First-principles data

crystal	symmetry	case	observed	method	remark	result
LiH	Fm-3m	-	linear thermal expansion coefficient = 34.3 10⁻⁶/K (298 K), heat capacity = 27.96 J/(mol K) (298 K), standard entropy = 20.01 J/(mol K) (298 K)	PET-OMAD-S (machine-learned potential)	doubtful	mean linear thermal expansion coefficient at 300 K 11.30 10⁻⁶/K; mean Grüneisen parameter at 300 K 0.453; heat capacity at constant pressure at 300 K 27.62 J/(mol K); entropy at 298.15 K 18.784 J/(mol K)
B1 NaCl	-	-	linear thermal expansion coefficient = 40 10⁻⁶/K (300 K), Grüneisen parameter = 1.63 (298 K, from measured expansion, compressibility, heat capacity), heat capacity = 51.4 J/(mol K) (granulated salt), standard entropy = 72.38 J/(mol K) (298 K)	DFT (PBEsol)	-	mean linear thermal expansion coefficient at 300 K 37.99 10⁻⁶/K; mean Grüneisen parameter at 300 K 1.645; heat capacity at constant pressure at 300 K 50.52 J/(mol K); entropy at 298.15 K 71.86 J/(mol K)
BaIn<sub>2</sub>Te<sub>2</sub>	P-3m1	element: Ba	-	PET-MAD, harmonic (on a structure that the potential relaxed and DFT didn't)	-	ratio of the lowest phonon gap's upper edge to its lower (1 if there is no gap) by a learned potential 1; zero-point energy by a learned potential 13.6 meV per atom; vibrational entropy at 298 K by a learned potential 267.5 J/(mol K); harmonic heat capacity at 298 K by a learned potential 123.0 J/(mol K); mean frequency of Ba's vibrations by a learned potential 81 cm⁻¹; root-mean-square displacement of Ba along one axis at 298 K by a learned potential 0.139 Å
Pr<sub>2</sub>MgAu<sub>5</sub>Hg<sub>2</sub>	R-3m	-	-	a learned potential, quasi-harmonic to first order, at constant pressure, on a structure that the potential relaxed and DFT didn't	-	heat capacity at constant pressure at 300 K by a learned potential 254 J/(mol K)
rock-salt RbF	Fm-3m	-	linear thermal expansion coefficient = 34 10⁻⁶/K (NaCl structure, 298 K, dilatometer), Grüneisen parameter = 1.4 (298 K, thermodynamic Grüneisen parameter), heat capacity = 12.062 cal/(mol K) (298 K), standard entropy = 75.3 J/(mol K) (rock-salt, 298 K)	DFT (PBE)	-	mean linear thermal expansion coefficient at 300 K 37.81 10⁻⁶/K; mean Grüneisen parameter at 300 K 1.682; heat capacity at constant pressure at 300 K 51.06 J/(mol K); entropy at 298.15 K 83.34 J/(mol K)
LaRu2Ge2	I4/mmm	element: Ge	-	r2SCAN, harmonic	-	ratio of the lowest phonon gap's upper edge to its lower (1 if there is no gap) by r2SCAN 1.07; zero-point energy by r2SCAN 31.7 meV per atom; vibrational entropy at 298 K by r2SCAN 166.0 J/(mol K); mean frequency of Ge's vibrations by r2SCAN 201 cm⁻¹; mean force constant of Ge by r2SCAN 192 N/m; root-mean-square displacement of Ge along one axis at 0 K by r2SCAN 0.0374 Å
Ba(SCN)<sub>2</sub>	C2/c	-	-	a learned potential, harmonic, at constant volume, on a structure that the potential relaxed and DFT didn't	-	harmonic heat capacity at 298 K by a learned potential 131.6 J/(mol K)
Rh3Pb7	Im-3m	-	-	PBEsol, harmonic	-	ratio of the lowest phonon gap's upper edge to its lower (1 if there is no gap) by PBEsol 1.05; zero-point energy by PBEsol 16.6 meV per atom; vibrational entropy at 298 K by PBEsol 486 J/(mol K)
rhombohedral NiS	-	-	NiS (NiAs type, P63/mmc): Sommerfeld coefficient = 6 mJ/(mol K²) (approximate, metallic high-temperature or high-pressure phase); NiS (hexagonal NiAs-type, low-temperature phase, P63/mmc): band gap = 0.15 eV (single crystal, optical reflectivity)	PBEsol+DMFT at 600 K with a fixed double counting, paramagnetic	-	paramagnet's gap by DMFT 0.0 eV; mass enhancement by DMFT 1.3; electronic heat capacity coefficient γ by DMFT, per formula unit 3.5 mJ/(mol K²); largest instantaneous local moment along one axis by DMFT 1.08 μB; paramagnet's largest lasting local moment along one axis by DMFT 0.1 μB
HgInSbTe	R3m	-	-	PET-OMAD, quasi-harmonic to first order, at constant pressure, on a structure that the potential relaxed and DFT didn't	-	heat capacity at constant pressure at 300 K by a learned potential 98.0 J/(mol K)
ZrMoP	P-62m	-	-	a learned potential, quasi-harmonic to first order, at constant pressure, on a structure that the potential relaxed and DFT didn't	-	heat capacity at constant pressure at 300 K by a learned potential 66.9 J/(mol K)
LaRu<sub>2</sub>Si<sub>2</sub>	I4/mmm	-	-	PET-OMAD-S (machine-learned potential)	-	lowest optical phonon at the zone centre (negative if imaginary) 106.9 cm⁻¹; mean linear thermal expansion coefficient at 300 K 7.791 10⁻⁶/K; mean Grüneisen parameter at 300 K 1.347; heat capacity at constant pressure at 300 K 112.65 J/(mol K); entropy at 298.15 K 143.85 J/(mol K)
O3-NaCoO<sub>2</sub>	-	-	-	DFT (PBEsol)	-	entropy at 298.15 K 60.24 J/(mol K)
SrCuBi	P6<sub>3</sub>/mmc	element: Sr	-	a learned potential, harmonic, at constant volume, on a structure that the potential relaxed and DFT didn't	-	harmonic heat capacity at 298 K by a learned potential 73.2 J/(mol K)
Sc3SnB	Pm-3m	-	-	a learned potential, quasi-harmonic to first order, at constant pressure, on a structure that the potential relaxed and DFT didn't	-	heat capacity at constant pressure at 300 K by a learned potential 109.0 J/(mol K)
CsGaSiO4	P63	-	-	self-consistent phonons (a learned potential corrected by r2SCAN, on DFT's structure as the potential relaxed it when warm)	-	temperature from which it is stable by SCPH in a potential corrected to r2SCAN 0.0 K; static frequency of the softest mode that doubles the cell at 300 K by SCPH in a potential corrected to r2SCAN 34 cm⁻¹; static frequency of the lowest optical mode at Γ at 300 K by SCPH in a potential corrected to r2SCAN 60 cm⁻¹; lowest static frequency in the superlattice at 300 K by SCPH in a potential corrected to r2SCAN 34 cm⁻¹; vibrational entropy at 300 K by SCPH in a potential corrected to r2SCAN 155.4 J/(mol K); vibrational free energy at 300 K by SCPH in a potential corrected to r2SCAN 39.7 meV per atom
face-centered cubic Pd	-	-	linear thermal expansion coefficient = 11.8 10⁻⁶/K (296 K, annealed), Grüneisen parameter = 2.18 (fcc), heat capacity = 26 J/(mol K) (fcc, 298 K), standard entropy = 8.9 cal/(mol K) (298 K)	DFT (PBEsol)	-	mean linear thermal expansion coefficient at 300 K 10.30 10⁻⁶/K; mean Grüneisen parameter at 300 K 2.236; heat capacity at constant pressure at 300 K 25.58 J/(mol K); entropy at 298.15 K 35.80 J/(mol K)
V2C	P-3m1	double counting: fixed, kelvin: 600	VC0.5 (alloy, orthorhombic, Pbcn): Sommerfeld coefficient = 2.27 mJ/(mol K²)	PBEsol+DMFT at 600 K with a fixed double counting	-	magnetic ions' share of the states at the poorer edge of the gap by DMFT, taken as 0 if there is no gap or a wide band sets it 0.0 %; electronic heat capacity coefficient by DMFT 3.3 mJ/(mol K²)
Sr<sub>2</sub>Ti<sub>2</sub>O<sub>5</sub>	P4/mmm	-	-	PBEsol, harmonic	-	ratio of the lowest phonon gap's upper edge to its lower (1 if there is no gap) by PBEsol 1; zero-point energy by PBEsol 55.8 meV per atom; vibrational entropy at 298 K by PBEsol 206.1 J/(mol K)
Al3BN4	P-43m	-	-	PET-OMAD-S (machine-learned potential)	-	mean linear thermal expansion coefficient at 300 K 3.446 10⁻⁶/K; mean Grüneisen parameter at 300 K 0.905; heat capacity at constant pressure at 300 K 114.48 J/(mol K); entropy at 298.15 K 70.792 J/(mol K)
diamond (C)	-	-	linear thermal expansion coefficient = 1 10⁻⁶/K (diamond, 300 K, type IIa), Grüneisen parameter = 1.1 (diamond, derived from expansion, compressibility and heat capacity), heat capacity = 6.23 J/(mol K) (diamond, 298 K), standard entropy = 2.377 J/(mol K) (diamond, 298 K)	DFT (PBEsol)	-	mean linear thermal expansion coefficient at 300 K 1.033 10⁻⁶/K; mean Grüneisen parameter at 300 K 0.753; heat capacity at constant pressure at 300 K 6.297 J/(mol K); entropy at 298.15 K 2.351 J/(mol K)
ZrTi<sub>4</sub>H<sub>5</sub>	P4<sub>2</sub>/m	element: H	-	a learned potential, harmonic, on a structure that the potential relaxed and DFT didn't	-	ratio of the lowest phonon gap's upper edge to its lower (1 if there is no gap) by a learned potential 3.44; zero-point energy by a learned potential 141.6 meV per atom; vibrational entropy at 298 K by a learned potential 150 J/(mol K); mean frequency of H's vibrations by a learned potential 1323 cm⁻¹; root-mean-square displacement of H along one axis at 298 K by a learned potential 0.128 Å
Ba<sub>4</sub>SbAsO	I4mm	element: Ba	-	PBEsol, harmonic	-	ratio of the lowest phonon gap's upper edge to its lower (1 if there is no gap) by PBEsol 1.35; zero-point energy by PBEsol 20.1 meV per atom; vibrational entropy at 298 K by PBEsol 329.0 J/(mol K); harmonic heat capacity at 298 K by PBEsol 168.7 J/(mol K); mean frequency of Ba's vibrations by PBEsol 76 cm⁻¹; root-mean-square displacement of Ba along one axis at 298 K by PBEsol 0.143 Å
InGa2As3	I-4m2	-	-	DFT (PBEsol)	-	lowest optical phonon at the zone centre (negative if imaginary) 54.75 cm⁻¹; mean linear thermal expansion coefficient at 300 K 5.974 10⁻⁶/K; mean Grüneisen parameter at 300 K 0.717; heat capacity at constant pressure at 300 K 141.36 J/(mol K); entropy at 298.15 K 211.68 J/(mol K)